Calculated properties

Formula  Space group  Case  Functional  Remark  Result  experiment
chalcopyrite Ga2AsP  I-42d  interstitial P  r2SCAN with HSE06 band edges  -  E<sub>ZPL</sub> (electron capture, initial charge 0) 1.07 eV; lattice reorganization energy λ (e⁻ capture, initial q = 0) 0.25 eV; average phonon energy for electron capture in charge state 0 28 meV; lower bound to the Huang-Rhys S factor for electron capture at a centre in charge state 0 8.8; classical electron capture barrier for charge state 0 0.67 eV; PL peak position for radiative electron capture by the 0 charge state 0.82 eV  -
AgV<sub>3</sub>O<sub>8</sub>  P-3m1  -  DFT (r2SCAN)  -  energy separation between the two highest valence bands 0.00 eV  -
BaRh<sub>3</sub>Cu<sub>2</sub>  P6/mmm  -  DFT (r2SCAN)  -  lightness in the CIE L*a*b* color space 83; CIELAB a* (+ red, − green) 2; CIE 1976 b* coordinate 6; CIELAB chroma 6  -
half-Heusler TiCoSb  F-43m  -  BEEF-vdW  -  G<sub>iso</sub> 74.1 GPa; isotropic modulus of elasticity E 188 GPa; polycrystalline Poisson's ratio ν 0.271; elastic modulus C<sub>11</sub> 252 GPa; elastic modulus C<sub>12</sub> 80.3 GPa; elastic modulus C<sub>13</sub> 80.3 GPa  Young's modulus 196 GPa (half-Heusler, polycrystal, PEM)
Ca<sub>2</sub>Ir<sub>2</sub>GaGe<sub>3</sub>  Cm  193Ir nuclear gamma resonance (NGR) spectrum  DFT (r2SCAN)  -  average Mössbauer isomer shift (IS) referenced to iridium metal 0.46 mm/s  -
rock-salt CaTe  -  free carriers (electrons)  r2SCAN + SOC  -  thermopower at 300 K for a doping level of 1e+18 cm⁻³ -487 uV/K; thermopower at 300 K for a doping level of 1e+19 cm⁻³ -291 uV/K; thermopower at 300 K for a doping level of 1e+20 cm⁻³ -118 uV/K; thermopower at 300 K for a doping level of 1e+21 cm⁻³ -30 uV/K  -
Sr/AlGaN<sub>2</sub>(0001)  -  -  r2SCAN with HSE06 band edges  this method failed its lab check  n-SBH 0.70 eV; p-SBH 3.48 eV  -
antiperovskite Ti<sub>3</sub>InN  -  +2.4% equibiaxial strain in (111)  DFT-LDA  -  calculated E<sub>gap</sub> 0.00 eV  -
Sc<sub>2</sub>MnRh<sub>3</sub>  P-3m1  -  DFT (r2SCAN)  -  bulk elastic modulus 157 GPa  -
GeBrAt  P3m1  neutral At-on-Br antisite, 27-atom cell, from the pure elements  hybrid DFT (HSE06)  doubtful: it includes the strain energy of another functional's geometry  ΔE<sub>f</sub> 0.23 eV  -
Ga<sub>2</sub>Te<sub>5</sub>  Cmc2<sub>1</sub>  free carriers (electrons)  HSE06 + SOC  -  (PF/τ)_max (300 K) 15 ×10¹⁰ W/(m K² s); (PF/τ)_max (600 K) 26 ×10¹⁰ W/(m K² s); (PF/τ)_max (900 K) 34 ×10¹⁰ W/(m K² s)  -
Mn6Fe3CoNi2  Cm  -  DFT (PBEsol)  -  N(E) within ~0.4 eV of E<sub>F</sub> 1.357 states/eV per atom; spin polarisation in the vicinity of the Fermi level 0.24 %; highest spin magnetic moment among all atomic sites 0.606 Bohr magnetons; mixing energy relative to Mn<sub>2</sub>FeNi and Mn<sub>2</sub>FeCo in the Cm structure 0.543 meV atom⁻¹  -
Ta<sub>2</sub>NbV<sub>3</sub>N<sub>6</sub>  P-6  neutral vanadium-on-Ta antisite (site 2 of 2), 36-atom supercell, referenced to the pure elements  r2SCAN+D3(BJ)-ATM  -  ΔE<sub>f</sub> 0.70 eV  -
Zr<sub>3</sub>Ir<sub>2</sub>Zn  Pmma  -  DFT (r2SCAN)  -  Zr 4d partial density of states at the Fermi level per eV per Zr atom 0.49; Ir 5d partial density of states at the Fermi level per eV per Ir atom 0.19; Zn 3d partial density of states at the Fermi level per eV per Zn atom 0.008  -
Sc<sub>3</sub>P<sub>2</sub>  Pnma  (101)-oriented surface, Sc termination above Sc and ScP<sub>2</sub>  DFT (r2SCAN)  -  work function 3.00 eV  -
Sr<sub>2</sub>Cu<sub>2</sub>S<sub>3</sub>  C2/m  -  r2SCAN + SOC  The undoped crystal's own electrons and holes change the coefficient by 10 μV/K or more up to 10¹⁸ per cm³ at 900 K, and the second set's often at heavier doping and lower temperature too. Those values hang on the gap, and on giving electrons and holes the same relaxation time. r2SCAN usually makes a gap too narrow. HSE06 gives these bands a gap of 1.84 eV  σ/τ (undoped, best-conducting axis, 600 K) 0.00057 ×10¹⁸ per Ω m s; σ/τ (undoped, best-conducting axis, 900 K) 0.030 ×10¹⁸ per Ω m s; undoped electrical conductivity over relaxation time along the second principal axis at 600 K 0.00055 ×10¹⁸ per Ω m s; undoped electrical conductivity over relaxation time along the second principal axis at 900 K 0.029 ×10¹⁸ per Ω m s; undoped σ/τ along the least conducting axis at 600 K 0.00027 ×10¹⁸ per Ω m s; undoped σ/τ along the least conducting axis at 900 K 0.012 ×10¹⁸ per Ω m s  -
Cd<sub>2</sub>Zn<sub>4</sub>STe<sub>2</sub>Se<sub>3</sub>  Cm  -  hybrid DFT (HSE06)  -  shortest S–X distance (X in the first shell) 2.345 angstrom; distance from sulfur to the furthest atom in its first coordination sphere 2.561 angstrom  -
m-HfO<sub>2</sub>  -  Ca<sub>Hf</sub>-Ca<sub>Hf</sub> complex  hybrid DFT (HSE06)  the host may rearrange around Ca_Hf–Ca_Hf(0)  total magnetization for charge state q = 0 0 Bohr magnetons  -
CsNaSe  P-6m2  -  r2SCAN+D3(BJ)  -  mean atomic volume 35.3 Å^3/atom  CsNaSe (P4/nmm): volume 33.56 Å³/atom (diffraction)
Rb<sub>2</sub>BaAcF<sub>8</sub>  I-4m2  -  DFT (r2SCAN)  -  net spin magnetic moment including spin–orbit interaction 0.95 μB per formula unit  -
Zn<sub>2</sub>SnGeN<sub>4</sub>  Pmn2<sub>1</sub>  -  r2SCAN + SOC  The undoped crystal's own electrons and holes change the coefficient by 10 μV/K or more up to 10¹⁸ per cm³ at 900 K, and the second set's often at heavier doping and lower temperature too. Those values hang on the gap, and on giving electrons and holes the same relaxation time. r2SCAN usually makes a gap too narrow. HSE06 gives these bands a gap of 1.94 eV  thermopower S (undoped, T = 600 K) -670 uV/K; thermopower S (undoped, T = 900 K) -454 uV/K  -
BaAg<sub>2</sub>SnSe<sub>2</sub>S<sub>2</sub>  C2  -  r2SCAN + SOC  The undoped crystal's own electrons and holes change the coefficient by 10 μV/K or more up to 10¹⁸ per cm³ at 900 K, and the second set's often at heavier doping and lower temperature too. Those values hang on the gap, and on giving electrons and holes the same relaxation time. r2SCAN usually makes a gap too narrow. HSE06 gives these bands a gap of 1.14 eV  thermopower S at 300 K (undoped, direction of third-highest electrical conductivity) -290 uV/K; thermopower S at 600 K (undoped, direction of third-highest electrical conductivity) -149 uV/K; thermopower S at 900 K (undoped, direction of third-highest electrical conductivity) -88 uV/K  -
Sr<sub>2</sub>CeIrO<sub>6</sub>  P2<sub>1</sub>/c  -  DFT (r2SCAN)  -  absorptance averaged over the solar spectrum in the opaque limit 79 %; fraction of daylight transmitted by a 10-nm-thick film 77 %; bandwidth of hyperbolic dispersion 0.00 eV; average interband ε₂ between 800 and 2500 nm 3.3  -
SrAu<sub>2</sub>(SO<sub>4</sub>)<sub>4</sub>  C2/c  -  r2SCAN shifted to the HSE06 gap  -  n(0) 1.77; high-frequency relative permittivity 3.12; refractive index at 589 nm 1.83; Δn(λ → ∞) 0.256; birefringence at 589 nm 0.319; Abbe's number 15  -